First-principles data

r2SCAN run on η-Fe₅Si₃ finished: elastic constant (C11) = 319 GPa, elastic constant (C12) = 169 GPa, elastic constant (C13) = 61.9 GPa, elastic constant (C33) = 397 GPa, elastic constant (C44) = 55.5 GPa
r2SCAN+rVV10 run on RuSiO5 in P4/nmm finished: formation energy = -1.6 eV/atom
r2SCAN+U run on RbAlCrF₆ in Imma finished: field gradient Vzz (Rb) = 2.13 ×10²¹ V/m², field gradient's asymmetry (Rb) = 0.15, quadrupole coupling size (Rb) = 6.89 MHz, highest NQR line (Rb) = 3.46 MHz, field gradient Vzz (Al) = 1.50 ×10²¹ V/m², field gradient's asymmetry (Al) = 0.04
r2SCAN run on TiInSeS in R3m finished: density of states within about 0.2 eV of the Fermi level = 0.537 states/eV per atom, mean Fermi velocity = 4.187 10⁵ m/s, Drude plasma energy (mean over directions) = 3.600 eV, Drude plasma energy (in the basal plane) = 4.258 eV, Drude plasma energy (along c) = 1.617 eV, resistivity times mean free path, ρλ (mean over directions) = 18.53 10⁻¹⁶ Ω m²
r2SCAN with spin–orbit coupling run on TeSe₂ in C2 (remark: The undoped crystal's own electrons and holes change the coefficient by 10 μV/K or more up to 10¹⁹ per cm³ at 900 K, and the second set's often at heavier doping and lower temperature too. Those values hang on the gap, and on giving electrons and holes the same relaxation time. r2SCAN usually makes a gap too narrow. HSE06 gives these bands a gap of 1.05 eV) finished: undoped carriers of each sign (600 K) = 5e+16 per cm³, undoped carriers of each sign (900 K) = 1.2e+18 per cm³
r2SCAN+rVV10 shifted to the HSE06 gap run on CsAg₂AuS₂ in C2/m finished: refractive index at 589 nm (at 11° from c) = 2.32, refractive index at 589 nm (along b) = 2.46, refractive index at 589 nm (at 13° from a) = 2.64
r2SCAN run on Sr4Al5Ge6 in Cmc21 finished: states at the Fermi level per eV per atom of its element (Sr 4d) = 0.20, states at the Fermi level per eV per atom of its element (Al 3p) = 0.16, states at the Fermi level per eV per atom of its element (Ge 4s) = 0.052, states at the Fermi level per eV per atom of its element (Ge 4p) = 0.18
r2SCAN+rVV10 run on C₆H₄Cl₂CoN₂ in Pnma finished: volume = 13 Å³/atom; vs lab value: volume 13.65 Å³/atom (298 K, diffraction)
r2SCAN run on Sr₅Cu₂O₈(101) surface in I4/mmm, terminated by half a plane of O over 2 Sr, from the bulk band edges finished: surface ionization energy = 5.1 eV
r2SCAN+U+rVV10 run on NaLiFe₂Cl₈ in I4̄m2 finished: hole mass (in the ab plane) = 6.4 m_e, hole mass (along c) = 4.2 m_e
PBEsol run on Li₃NbS₃Se in R3m finished: shear modulus (Hill average) = 6.15 GPa, Young's modulus (Hill average) = 15.60 GPa, elastic constant C11 = 19.66 GPa, elastic constant C12 = 5.31 GPa, elastic constant C13 = 8.90 GPa
HSE06 run on NaTl₃VCl₆ in R3̄m finished: computed band gap = 2.7 eV